Rb$_2$CaCeS$_4$ (P2/m) was studied in r2SCAN+rVV10, where its average volume per atom equals 28.0 Å³/atom.
Cd3In (Pm-3m) was studied in r2SCAN+rVV10, where its average volume per atom equals 22.2 Å³/atom.
TaPt$_6$Pb (P4/mmm) was studied in PET-MAD-S 1.6 (machine-learned potential), where its average volume per atom equals 16.6 Å³/atom.
CoIr$_2$Te$_4$ (Fd$\bar{3}$m) was studied in HSE06, where its average volume per atom equals 24.9 Å³/atom.
Within r2SCAN, YBiO$_2$S (P2$_1$/m) is found to have an average volume per atom of 18.4 Å³/atom.
Within r2SCAN+U, Ba$_7$BiW$_{16}$O$_{48}$ (P1) is found to have an average volume per atom of 15.5 Å³/atom.
Within r2SCAN, V2IrN (R-3m) is found to have an average volume per atom of 11.2 Å³/atom.
TiZn (P4/nmm) was studied in PET-MAD-S 1.6 (machine-learned potential), where its average volume per atom equals 15.5 Å³/atom.
VNiGa (P6$_3$/mmc) was studied in PBEsol, where its average volume per atom equals 12.4 Å³/atom.
Within r2SCAN, α-bismuth orthoniobate is found to have an average volume per atom of 14.0 Å³/atom. In experiments on it, the volume is 13.83 Å³/atom (diffraction).
Within PBEsol, TiNbNi2Zn2 (P-3m1) (+0.75% biaxial strain in the (0001) plane) is found to have an average volume per atom of 13.3 Å³/atom.
Within r2SCAN, Pr$_2$CuO$_4$ (praseodymium cuprate) (Cmce) is found to have an average volume per atom of 13.3 Å³/atom. Measurements on Pr2CuO4 (I4/mmm) find a volume of 13.69 Å³/atom (diffraction).